Simulation summary

compound & space group & system & theory & result & lab value \\
\hline
Ag2ZnSbS4 & I-4 & - & DFT-r2SCAN & convex hull distance ΔE_hull 104 meV atom⁻¹; atomization energy per atom 3.00 eV atom⁻¹; density of states at the Fermi energy 0.30 per eV per atom; Sommerfeld parameter γ from the bare DOS at EF 5.68 mJ/(mol K²); theoretical density 4.66 g/cc; formation energy per atom including spin-orbit coupling -0.299 eV atom⁻¹ & - \\
Ag3Cu4F12 & C2/m & - & r²SCAN+U & convex hull distance ΔE_hull 20 meV atom⁻¹; density of states at the Fermi energy 0.57 per eV per atom; Sommerfeld parameter γ from the bare DOS at EF 25.7 mJ/(mol K²); theoretical density 5.41 g/cc & - \\
NiRhIr4 & P4/mmm & - & DFT-r2SCAN & convex hull distance ΔE_hull 30 meV atom⁻¹; atomization energy per atom 6.42 eV atom⁻¹; density of states at the Fermi energy 0.96 per eV per atom; Sommerfeld parameter γ from the bare DOS at EF 13.50 mJ/(mol K²); theoretical density 19.02 g/cc; formation energy per atom including spin-orbit coupling -0.001 eV atom⁻¹ & - \\
Y3Sc & P63/mmc & - & DFT-r2SCAN & convex hull distance ΔE_hull 23 meV atom⁻¹; atomization energy per atom 4.07 eV atom⁻¹; density of states at the Fermi energy 0.86 per eV per atom; Sommerfeld parameter γ from the bare DOS at EF 8.12 mJ/(mol K²); theoretical density 4.12 g/cc & - \\
lanthanum titanium nitride (LaTiN2) & P4/mmm & in the LaMoN2 lattice & PBEsol+DMFT & Sommerfeld constant 3.264 mJ/(mol K²) & - \\
samarium gallium oxide (Sm3GaO6) & Cmc2_1 & - & DFT-r2SCAN & 50 K vibrational entropy 16 J/(mol K); 100 K vibrational entropy 57 J/(mol K); 200 K vibrational entropy 145 J/(mol K); 298 K vibrational entropy 218 J/(mol K); 600 K vibrational entropy 372 J/(mol K); 1000 K vibrational entropy 495 J/(mol K) & - \\
copper gold telluride (CuAuTe2) & C2/m & - & r²SCAN+rVV10 & convex hull distance ΔE_hull 51 meV atom⁻¹; atomization energy per atom 3.26 eV atom⁻¹; density of states at the Fermi energy 0.28 per eV per atom; Sommerfeld parameter γ from the bare DOS at EF 2.68 mJ/(mol K²); theoretical density 8.98 g/cc; formation energy per atom including spin-orbit coupling -0.012 eV atom⁻¹ & - \\
barium strontium oxide (Ba3Sr4O7) & R-3m & element: Ba & harmonic phonons in HSE06 (as a correction to r²SCAN's) & first phononic band gap edge ratio ω_top/ω_bottom from HSE06 (1 when there is no gap) 1; zero-point vibrational energy calculated with HSE06 35.8 meV atom⁻¹; HSE06 vibrational entropy S_vib at 298 K 438 J/(mol K); harmonic vibrational specific heat Cv at T = 298 K calculated with HSE06 321 J/(mol K); HSE06 Ba-projected mean phonon frequency 100 cm-1; average force constant of barium (HSE06) 97.8 N/m & - \\
copper cobalt sulfide (Cu3CoS4) & I-42m & - & DFT-r2SCAN & convex hull distance ΔE_hull 37 meV atom⁻¹; atomization energy per atom 3.87 eV atom⁻¹; density of states at the Fermi energy 0.75 per eV per atom; Sommerfeld parameter γ from the bare DOS at EF 14.24 mJ/(mol K²); theoretical density 4.58 g/cc & - \\
La6BiSb3Te2 & C2/m & - & r²SCAN+rVV10 & convex hull distance ΔE_hull 2 meV atom⁻¹; atomization energy per atom 5.07 eV atom⁻¹; density of states at the Fermi energy 0.38 per eV per atom; Sommerfeld parameter γ from the bare DOS at EF 10.8 mJ/(mol K²); theoretical density 6.63 g/cc; formation energy per atom including spin-orbit coupling -1.628 eV atom⁻¹ & - \\
LaNi2SbN & Cmcm & - & PBEsol+DMFT & Sommerfeld constant 10.265 mJ/(mol K²) & - \\
AuCu3-type LuPd3 & - & - & DFT-r2SCAN & convex hull distance ΔE_hull 0.0 meV atom⁻¹; atomization energy per atom 5.08 eV atom⁻¹; density of states at the Fermi energy 0.50 per eV per atom; Sommerfeld parameter γ from the bare DOS at EF 4.68 mJ/(mol K²); theoretical density 12.36 g/cc & Sommerfeld coefficient 3.5 mJ/(mol K²) (from 2 to 8 K, by relaxation calorimetry, on a polycrystal) \\